DFT results

tetragonal S₂Te₃Zn₅ (I-4m2) by r2SCAN+rVV10 -> ρ 5.27 g/cc, energy relative to the most stable decomposition products 59 meV atom⁻¹, atomization energy per atom 2.86 eV per atom
cubic antiperovskite Ca₃NSb by PET-OMAD-S (machine-learned potential) -> longitudinal acoustic velocity (polycrystalline average) 5.858 km/s, vt (polycrystal) 3.737 km/s, elastic Debye temperature θD 435.4 K
Rb2CaO2 (Ibam) by r²SCAN -> ΔHf -1.86 eV per atom
tetragonal GaGeSm (I4₁md) by the Hubbard-I limit (on PBEsol, with multiplets scaled to measurement) -> unoccupied 4f level position (EF = 0) 1.01 eV, Hubbard-I lanthanide valency 3
hexagonal B₂Fe₈YZr (P6/mmm) by r²SCAN -> magnetic moment 1.36 μB/atom
orthorhombic LiSbSr (Pnma) by r2SCAN+rVV10 -> hole effective mass in the heaviest direction 0.79 m_0, vertical energy spacing from the valence band edge to the next band below 0.14 eV, smallest splitting between the lowest and next conduction bands near the conduction band minimum 0.45 eV, closest approach in energy of the top valence band to the next lower band around the VBM 0.07 eV, averaged effective mass of the heavier carrier type (electron or hole) 0.43 m_0
tetragonal AsCaNa (P4/nmm) by PBEsol -> softest optical mode frequency at q = 0 (negative if unstable) -50.34 cm^-1
trigonal CCrHf₂N₂ (P-3m1) by r²SCAN -> shear modulus μ 191 GPa, modulus of elasticity 458 GPa
rhombohedral BiSbSe₃ (R3m), isolated sheet, 2 layers by PET-OMat-S+D3(BJ) (machine-learned potential) -> cleavage energy Ecl 0.37 J m⁻²
trigonal BeMgO₂ (P3₁21) by r²SCAN -> bulk modulus B 170 GPa
monoclinic Fe₃O₈Sr₃ (Cm) by r2SCAN+U+rVV10 -> ΔHf -2.35 eV per atom
ScAl2N3 (P3m1), +3% uniaxial strain along [0001] by PBEsol -> electron band mass 1.31 m_0
tetragonal NaSiSn (P4/nmm), on the lattice of NaAlSi by LDA -> electronic density of states near the Fermi level (within about 0.2 eV) 0.408 states/eV per atom
ZrAs2 (P4/nmm) by r²SCAN -> computed band gap 0.00 eV
double perovskite La₂LiMoO₆ by r²SCAN -> ρ 6.32 g/cc, energy relative to the most stable decomposition products 19 meV atom⁻¹, atomization energy per atom 6.22 eV per atom
monoclinic F₂OTe (P2₁) by r2SCAN+rVV10 -> ρ 4.92 g/cc, energy relative to the most stable decomposition products 41 meV atom⁻¹, atomization energy per atom 3.61 eV per atom
rhombohedral KS₂Sm (R-3m) by r2SCAN+rVV10 -> ρ 3.95 g/cc, energy relative to the most stable decomposition products -179 meV atom⁻¹
germanium disulfide-II by PBEsol -> softest optical mode frequency at q = 0 (negative if unstable) 90.63 cm^-1, average lattice thermal conductivity at 300 K 4.922 W/(m K), κph(300 K) perpendicular to the c axis 4.227 W/(m K), c-axis lattice thermal conductivity at 300 K 6.313 W/(m K), isotopically pure lattice thermal conductivity κ_pure at 300 K, averaged over x, y and z 5.043 W/(m K)
ε-cobalt monosilicide by PET-OMAD-S (machine-learned potential) (remark: without LO-TO splitting) -> maximum zone-center phonon frequency (no LO-TO splitting) 434 cm^-1 [measured: highest zone-centre phonon = 423.4 cm⁻¹ (B20 cubic, single crystal, 40 K, inelastic neutron scattering)]
Ba2P2TeO9 (P-1) by r²SCAN -> magnetic moment 0.00 μB/atom
tetragonal AcHS (P4/nmm) by r²SCAN -> atomic volume 20.3 A^3/atom
trigonal GaHSnSr (P3m1) by PBEsol (remark: doubtful) -> ⟨dNN⟩ 2.173 Å
tetragonal Ni₂Si₂Zr (I4/mmm) by PET-OMAD-S (machine-learned potential) -> bulk modulus B 167 GPa
anti-CdI2-type tantalum hemicarbide, -3.6% biaxial strain in the (0001) plane, other dimensions held by r²SCAN (remark: without LO-TO splitting) -> maximum zone-center phonon frequency (no LO-TO splitting) 718 cm^-1